Simulation summary

r²SCAN gives Na3LaEr2S6 [C2/m] a cell volume per atom of 23 Å3/atom. SevenNet-l3i5 (machine-learned potential) gives Ta4CuNi2 [Cmmm] a cell volume per atom of 15 Å3/atom. PET-MAD-S 1.6 (machine-learned potential) gives LiTaIrAl [F-43m] a cell volume per atom of 14 Å3/atom. HISS predicts that TiGeO4 [I-4m2] (-2.4% biaxial strain in the (110) plane) has a cell volume per atom of 10 Å3/atom. revTPSS predicts that SrPd2Sb [R-3m] has a cell volume per atom of 23 Å3/atom. r²SCAN+rVV10 predicts that AgCN4H4 [P-1] has a cell volume per atom of 9 Å3/atom. Experiment gives it a volume of 10.33 Å³/atom (298 K, diffraction). r²SCAN+U gives FeOsO4 [Pnc2] a cell volume per atom of 10 Å3/atom. r²SCAN gives CdZnS2 [P3m1] a cell volume per atom of 22 Å3/atom. r²SCAN predicts that Sr2Cu9Al [Cmmm] has a cell volume per atom of 16 Å3/atom. GGA-PBEsol gives NiPtCuAl [Pmmm] a cell volume per atom of 12 Å3/atom. r²SCAN predicts that delafossite PdCoO2 [R-3m] (at 5 GPa) has a cell volume per atom of 10 Å3/atom. HSE12 gives CaLaTeSe [P4mm] (2 + 2 superlattice) a cell volume per atom of 30 Å3/atom.